First-principles data

| Crystal | Space group | Case | Method | Remark | Result | measured |
|---|---|---|---|---|---|---|
| CuF8Sn | C2/m | - | optB86b-vdW | the magnetic order is undecided | net moment 0.10 μB per atom | - |
| MoNW | I41md | - | PBEsol | - | resistivity times mean free path, ρλ (along c) 9.222 10⁻¹⁶ Ω m² | - |
| As2K2Ni | Cmcm | - | r²SCAN | - | density 3.61 g/cm³; energy above competing phases -26 meV/atom; cohesive energy 2.95 eV/atom | - |
| Ga2SSe | P3m1 | 2D sheet, layer number N = 1 | LDA | - | cleavage energy 0.16 J/m² | - |
| Ti2GeSi3 | C2 | - | r²SCAN | - | density 4.85 g/cm³; energy above competing phases 67 meV/atom; cohesive energy 5.01 eV/atom; states at Fermi level 0.36 per eV per atom | - |
| indium monobromide (InBr) | Cmcm | in the InI lattice | PBE | - | theoretical band gap 1.78 eV | InBr (Cmcm): band gap 2.13 eV (an indirect exciton gap, at 2 K, by wavelength-modulated absorption, on a single crystal) |
| GaGeHSr | P3m1 | +3% biaxial strain parallel to (0001) | PET-MAD-S 1.6 (machine-learned potential) | - | energy relative to the unstrained cell 12.86 meV/atom; mean in-plane stress, positive in tension 3.343 GPa | - |
| AlAuBeNb5 | Fmmm | - | r²SCAN | - | net moment 0.00 μB per atom | - |
| N2Rb | I4/mmm | - | PBEsol | - | density 3.007 g/cm³; mean distance to the nearest neighbour 1.722 Å; lattice constant a 4.284 Å; lattice constant c 6.829 Å; mean distance from the N site to its first shell of neighbours 1.167 Å | - |
| IrLu2Rh | Fm-3m | - | r2SCAN with the coupling to phonons | - | Sommerfeld coefficient γ in r2SCAN 2.98 mJ/(mol K²) | - |
| NV⁻ defect in diamond strained by (+1, −2, −0.5)% | - | - | VASP (PBE) | - | zero-field splitting D 3024 MHz; rhombic splitting E 75.6 MHz; contact coupling a of ¹³C at C1 90.9 MHz | - |
| HfO4Ta | C2/m | - | r2SCANh | - | volume 12.1 Å³ per atom | - |
| BNb2Sb | P63/mmc | - | r²SCAN | - | density 8.01 g/cm³; energy above competing phases 76 meV/atom; cohesive energy 5.93 eV/atom; states at Fermi level 0.32 per eV per atom | - |
| LiNaO6Ta2 | I4/mmm | - | r²SCAN | - | energy of formation -2.89 eV per atom | - |
| hexagonal NiSe | P63/mmc | - | MACE-MPA-0 (machine-learned potential) | - | bulk modulus 113 GPa | - |
| HgCl2·H2O | P21 | - | HSE06 | - | theoretical least direct gap 4.31 eV; theoretical band gap with spin-orbit coupling 4.15 eV | - |
| AlN2Sc(11-20) | P3m1 | slab thickness = 10.0 Å | LDA | doubtful: it includes the strain energy of another functional's geometry | surface energy 1.68 J/m² | - |
| Fe3LiO4 | P-1 | start: HSE06 | spin-polarised G₀W₀@HSE06 | - | margin from the conduction edge up to the lowest empty d level by G0W0 from HSE06 0.00 eV | - |
| wurtzite magnesium telluride | - | - | r2SCAN+rVV10 | - | density 3.77 g/cm³; energy above competing phases -493 meV/atom; cohesive energy 3.19 eV/atom | density 3.85 g/cm³ (wurtzite); MgTe (phase not stated): cohesive energy 2.86 eV per atom (heats of formation) |
| chromium orthoborate (CrBO3) | R-3c | - | PBEsol | - | largest spin moment on one atom 2.407 μB | - |
| LuO3Ti | P63/mmc | - | r²SCAN | - | volume 12.3 Å³ per atom | - |
| CrB-type scandium monosilicide | Cmcm | - | r²SCAN | - | lowest plasma frequency of any direction 2.37 eV; highest plasma frequency of any direction 5.92 eV; root-mean-square Fermi velocity 4.84 10⁵ m/s; resistivity times mean free path 14.9 10⁻¹⁶ Ω m²; resistivity times mean free path, along the best axis 7.0 10⁻¹⁶ Ω m²; resistivity times mean free path, along the worst axis 41.7 10⁻¹⁶ Ω m² | - |
| NbAs | I41md | - | PBEsol | - | elastic constant C44 93.27 GPa; Poisson's ratio (Hill average) 0.271; longitudinal speed of sound in a polycrystal 6.134 km/s; transverse speed of sound in a polycrystal 3.437 km/s; elastic Debye temperature 441.6 K | Debye temperature 450 K (Weyl semimetal phase, single crystal, calorimetric, thermal relaxation calorimetry) |
| La4PtZn | Pmn21 | - | PBEsol with the coupling to phonons | - | Sommerfeld coefficient γ 33.05 mJ/(mol K²) | - |
| AlGaSb2 | P3m1 | gap: own, wavelength: 589, thickness: 500 | r2SCAN with independent particles and r2SCAN's gap, where absorption reaches 1 per μm | - | photon energy at which absorption reaches 1 per μm 0.77 eV | - |
| IO6Sb | R-3 | - | r2SCAN+rVV10 | - | net moment 0.00 μB per atom | - |
| Cu2Mn2O5 | C2/m | - | r²SCAN | - | density 4.35 g/cm³ | - |
| AlMoTaTi | F-43m | - | EAM (force field) | - | shear modulus (Hill average) 41.35 GPa; Young's modulus (Hill average) 112.5 GPa; elastic constant C11 162.3 GPa; elastic constant C12 121.2 GPa; elastic constant C44 65.79 GPa; Poisson's ratio (Hill average) 0.361 | - |
| KLi2NbO4 | I-42m | - | r2SCANh | - | theoretical least direct gap 6.78 eV; density 3.30 g/cm³; energy above competing phases 57 meV/atom | - |
| magnesium metaphosphate (MgP2O6) | P43212 | - | r2SCAN+rVV10 | without LO-TO splitting | top optical phonon 1261 cm⁻¹ | - |
| Cs4F11Mn2 | I4mm | - | r2SCAN+U | - | energy of formation -2.96 eV per atom | - |
| EuS4SnSr2 | P2/m | - | r²SCAN | - | net moment 0.88 μB per atom | - |